Crystal	Symmetry	Case	Functional	Remark	Result	measured
RbAgI₃	Cmc2₁	-	r²SCAN+rVV10	-	mean Bader effective charge QB of Rb 0.85 e; mean Bader effective charge QB of Ag 0.33 e; mean Bader effective charge QB of I -0.39 e	-
SrInAl	C2/m	-	DFT-r2SCAN	-	44 component of the elastic stiffness tensor in Voigt notation 31.8 GPa; 55 component of the elastic stiffness tensor in Voigt notation 23.4 GPa; 66 component of the elastic stiffness tensor in Voigt notation 36.2 GPa; 15 component of the elastic stiffness tensor in Voigt notation -3.7 GPa; 25 component of the elastic stiffness tensor in Voigt notation 7.5 GPa; 35 component of the elastic stiffness tensor in Voigt notation -1.7 GPa	-
Ag2ZnSiTe4	I-4	holes	r²SCAN + SOC	The undoped crystal's own electrons and holes change the coefficient by 10 μV/K or more up to 10¹⁸ per cm³ at 900 K, and the second set's often at heavier doping and lower temperature too. Those values hang on the gap, and on giving electrons and holes the same relaxation time. r2SCAN usually makes a gap too narrow. HSE06 gives these bands a gap of 1.38 eV	Seebeck coefficient α for a doping density of 1e+18/cm³ at 900 K 597 uV/K; Seebeck coefficient α for a doping density of 1e+19/cm³ at 900 K 428 uV/K; Seebeck coefficient α for a doping density of 1e+20/cm³ at 900 K 244 uV/K; Seebeck coefficient α for a doping density of 1e+21/cm³ at 900 K 103 uV/K	-
Y₃PdZn₂	P4/mmm	-	DFT-PBEsol	-	volume 21.4 Å³/atom	-
Cs₂PoI₆(110) surface	Fm-3m	a half layer of I termination above Cs₂PoI₂	r²SCAN+rVV10	-	surface energy per unit area 0.16 J m⁻²	-
BaP₃	C2/m	-	HSE06 + SOC	-	S_undoped(600 K) -420 uV/K; S_undoped(900 K) -344 uV/K	-
PtTe₂S₆	C2/m	-	r²SCAN+rVV10	-	valence-band separation Ev1 − Ev2 0.44 eV	-
La₂NICl₂	C2/m	-	r²SCAN+rVV10	-	electron effective mass me* along the b direction 1.7 m_0; electron mass 2° off the c-axis 6.6 m_0; electron effective mass m* along a direction tilted 2° from the reciprocal axis a* 23 m_0	-
La₄Ga₃	R-3	-	DFT-r2SCAN	-	mean Bader effective charge QB of La 1.06 e; mean Bader effective charge QB of Ga -1.41 e	-
SrSb₂F₁₂	P-1	Sb(Sr) defect	DD-RSH-CAM	-	transition level ε(3+/+) measured down from the CBM 6.23 eV	-
Rb₂Hg₂SnI₄	I4/mmm	-	r²SCAN+rVV10	-	plasma energy 0.84 eV; rms electron group velocity at EF 4.42 ×10⁵ m/s; bulk resistivity × electron mean free path 335 ×10⁻¹⁶ Ω m²; min. plasma freq. 0.61 eV; ħω_p (max) 1.18 eV; ρλ along the most favorable axis 219 ×10⁻¹⁶ Ω m²	-
NaMoTeO6	P-31c	-	r²SCAN shifted to the HSE06 gap	-	n(0) 2.24; ion-clamped dielectric constant 5.03; real part of the complex refractive index at 589 nm 2.70; static electronic birefringence 0.549; optical anisotropy Δn (589 nm) 1.753; lowest photon energy with direct absorption coefficient α_dir ≥ 1 μm⁻¹ 1.83 eV	-
RbNaAg2Te2	P-3m1	-	DFT-PBEsol	-	lowest ω_opt(Γ) (< 0 if imaginary) 32.05 cm^-1	-
lacunar spinel GaTi₄S₈(110) surface	-	S (out of TiS) termination above a half layer of S, Ti (out of TiS), GaTi₂S₄, TiS, 2 S, TiS and GaTi₂S₄	DFT-r2SCAN	-	surface energy per unit area 0.59 J m⁻²	-
Tl3Mg2NiF9	P-3m1	-	DFT-HSE06	-	calculated minimum direct energy gap 4.88 eV; calculated SOC-corrected band gap 4.83 eV	-
C₈H₁₂N₆O₆	P2₁/c	-	r²SCAN+rVV10	-	a-axis hole effective mass 1.7 m_0	-
InAl₂P₃	Cmc2₁	-	r²SCAN+rVV10	-	bulk modulus 85 GPa	-
AgGeF₆	P-1	-	r²SCAN and HSE06	-	low-frequency dielectric constant 6.0	-
Li₂NbOF₅	C2	-	DFT-HSE06	-	calculated minimum direct energy gap 6.57 eV; calculated SOC-corrected band gap 6.56 eV	-
Mg2SnGeN4	Pmn21	-	r²SCAN, of the electrons alone, at long wavelengths	-	birefringence Δn 0.154; refractive index n 2.263	-
ScNiAl₂	Cmcm	-	DFT (LDA)	-	volume 15.1 Å³/atom	-
YFe₂Ge₂	I4/mmm	(001) in-plane biaxial strain of +2.25%, no out-of-plane cell relaxation	DFT-PBEsol	-	calculated band gap 0.00 eV	unstrained YFe2Ge2 (I4/mmm): band gap 0 eV (a metal, no gap)
CaHfSi₂O₇	C2	300 K	DFT-r2SCAN	-	median mean free path of heat-carrying phonons 10 nm; median group velocity of heat-carrying phonons 3.1 km s⁻¹; median phonon scattering time for heat-carrying modes 2.9 ps	-
sulvanite Cu3NbS4	-	Tm dopant on a Cu site	DFT-HSE06	4f levels left out	transition level ε(2+/+) measured from the VBM 1.02 eV; transition level ε(2+/+) measured down from the CBM 1.61 eV; transition level ε(+/0) measured from the VBM 1.88 eV; transition level ε(+/0) measured down from the CBM 0.75 eV; transition level ε(0/-) measured from the VBM 2.25 eV; transition level ε(0/-) measured down from the CBM 0.38 eV	-